First-principles data

Crystal & Space group & lab value & Theory & Average volume per atom [Å³ per atom] \\
\hline
ScHfIrPt & No. 216 & - & r2SCAN & 17.5 \\
ScBiSe$_{3}$ & No. 11 & - & SevenNet-l3i5 (machine-learned potential) & 29.1 \\
C2H6N4S2 & C2/c & volume 11.44 Å³/atom (diffraction) & r2SCAN+rVV10 & 10.8 \\
Y$_{5}$Si$_{3}$ & No. 193 & - & PET-OMATPES (a learned potential that was trained on r2SCAN), at its own relaxed structure and not DFT's & 24.8 \\